DFT results

ScNiPtAl [F-43m] by r²SCAN -> average volume per atom 15 Å³ per atom
PdSeO3 [P21/m] by vdW-DF3-opt2 -> average volume per atom 15 Å³ per atom; vs experiment: volume = 15.14 Å³/atom (193 K, diffraction)
Ca3ZnTe4 [P-43m] by r²SCAN+rVV10 -> average volume per atom 39 Å³ per atom
Ru3Ga [Fm-3m] by HSE06 -> average volume per atom 14 Å³ per atom
Ge2S3H2 [R-3], pressure: 4.5 GPa by r²SCAN+D3(BJ) -> average volume per atom 17 Å³ per atom
B20 MnSi [P213] by r²SCAN -> average volume per atom 12 Å³ per atom; vs experiment: volume = 11.82 Å³/atom (diffraction)
V6PtAl5 [Immm] by r²SCAN -> average volume per atom 14 Å³ per atom
Zr4Sb2AsP [P-3m1] by r²SCAN -> average volume per atom 22 Å³ per atom
Sc3Pt4Ga4 [Immm] by r²SCAN -> average volume per atom 17 Å³ per atom
In2Ga5P4As3 [Cm] by r²SCAN -> average volume per atom 23 Å³ per atom
Ni14RhAu [Amm2] by r²SCAN -> average volume per atom 11 Å³ per atom
Mg2ScPd3 [P4/mmm] by vdW-DF-cx -> average volume per atom 16 Å³ per atom
Fe2RuIr9 [P4/mmm] by r²SCAN -> average volume per atom 14 Å³ per atom
Ti2Sn3S5Se5 [Cm], ε_biax = +1.5% in the (001) plane by r²SCAN+D3(BJ) -> average volume per atom 24 Å³ per atom
hcp Al [P63/mmc], -1.6% [0001] uniaxial strain by PBEsol (remark: doubtful: the k-mesh, or the interpolation on it, may be too coarse) -> average volume per atom 16 Å³ per atom; vs experiment: unstrained Al (Fm-3m): volume = 16.60 Å³/atom (diffraction)
Ca2AsPS6 [R3], -1% biaxial strain in the (0001) plane by MACE-MPA-0+D3(BJ) (machine-learned potential) -> average volume per atom 23 Å³ per atom
LiEuErS3 [C2/m] by r²SCAN -> average volume per atom 21 Å³ per atom
La2Mg2Co15 [R-3m] by r²SCAN -> average volume per atom 14 Å³ per atom
BaP3 [C2/m] by r²SCAN -> average volume per atom 25 Å³ per atom
LaScNi2 [Amm2] by r²SCAN -> average volume per atom 19 Å³ per atom
Sr2Cu4AuAs3 [P-4m2] by r²SCAN -> average volume per atom 19 Å³ per atom
Mg8AuZn2 [C2/m] by r²SCAN -> average volume per atom 20 Å³ per atom
Ce2PaO6 [Immm] by r²SCAN -> average volume per atom 14 Å³ per atom
PdAg6Au5 [C2/m] by r²SCAN -> average volume per atom 17 Å³ per atom
C14H11Cl2N [P21] by r²SCAN+rVV10 -> average volume per atom 10 Å³ per atom
naphthalene (C10H8) by r²SCAN+rVV10 -> average volume per atom 9 Å³ per atom; vs experiment: volume = 9.51 Å³/atom (293 K, diffraction)
MoPt2Cd [P4/mmm] by PBEsol -> average volume per atom 16 Å³ per atom
MgLaPdAg [R3m] by SevenNet-0 (machine-learned potential) -> average volume per atom 23 Å³ per atom
K2Li2SeTe [P4mm], -1.2% [110] uniaxial strain by r²SCAN -> average volume per atom 27 Å³ per atom
FeRhPt4 [Amm2] by MACE-MPA-0 (machine-learned potential) -> average volume per atom 15 Å³ per atom
Cu3Mo2O8(OH)2 [P-1] by r²SCAN+U -> average volume per atom 12 Å³ per atom; vs experiment: volume = 12.19 Å³/atom (296 K, diffraction)
CoGe2 [P42/mnm], ε_biax = +3% in the (001) plane by HSEsol+SOC -> average volume per atom 16 Å³ per atom